DFT results

formula	symmetry	case	measured	functional	remark	result
BaPd3Ga2	P6/mmm	neutral Ba vacancy, 36-atom cell, from the pure elements	-	rev-vdW-DF2	doubtful: it includes the strain energy of another functional's geometry	formation energy 2.23 eV
ZrTi5Pd6	#65	-	-	r2SCAN	-	field gradient Vzz (Zr) -3.45 ×10²¹ V/m²; field gradient's asymmetry (Zr) 0.02; quadrupole coupling size (Zr) 14.7 MHz; highest NQR line (Zr) 4.40 MHz
Ba6P2Br3Cl	#12	-	-	r²SCAN+rVV10	-	absorption of a small sphere in water (400 to 700 nm) 9.0 μm²/μm³; absorption of a small sphere in water (700 to 1350 nm) 24 μm²/μm³
Y4Zr3O12	P-1	Y vacancy, site 2i at 0.3 0.13 0.61	-	r²SCAN with HSE06 band edges	further charges may be stable	transition level above valence band (+3/+2) 0.80 eV; transition level below conduction band (+3/+2) 5.03 eV; transition level above valence band (+2/+1) 1.02 eV; transition level below conduction band (+2/+1) 4.81 eV; transition level above valence band (+1/0) 1.30 eV; transition level below conduction band (+1/0) 4.53 eV
CaMg2N2	P-3m1	-	band gap = 3.2 eV (trigonal P-3m1, powder, 300 K, diffuse reflectance)	HSE06	-	calculated band gap 3.30 eV
MgGa2SnAs4	#121	-	-	r²SCAN+rVV10	-	elastic constant (C11) 91.0 GPa; elastic constant (C12) 49.1 GPa; elastic constant (C13) 48.9 GPa; elastic constant (C33) 98.0 GPa; elastic constant (C44) 42.4 GPa; elastic constant (C66) 44.1 GPa
tetragonal AlGaAs2(001) [zincblende (100)] covered by chalcopyrite MgGeP2(001)	-	-	-	r²SCAN+rVV10	-	shortest distance across 2.37 Å
Rb5AgO2Te	P4/mmm	on the lattice of Cs5AgO2Te	-	r2SCAN	-	bulk modulus 10 GPa
TiMnRhGe	#216	lattice fixed to that of TiMnRhSn	-	LDA	doubtful	lowest optical phonon at the zone centre (negative if imaginary) 168.5 cm⁻¹
HgCdSeS	#160	-	-	r2SCAN	-	net magnetic moment 0.00 μB/atom
La4AgSe2S	#10	-	-	r²SCAN+rVV10	-	elastic constant (C11) 105 GPa; elastic constant (C12) 46.0 GPa; elastic constant (C13) 56.8 GPa; elastic constant (C22) 107 GPa; elastic constant (C23) 60.4 GPa; elastic constant (C33) 91.8 GPa
CrNiB3	#63	-	-	r2SCAN	-	mean Bader basin volume (Cr) 8.1 Å³; mean Bader basin volume (Ni) 9.2 Å³; mean Bader basin volume (B) 7.3 Å³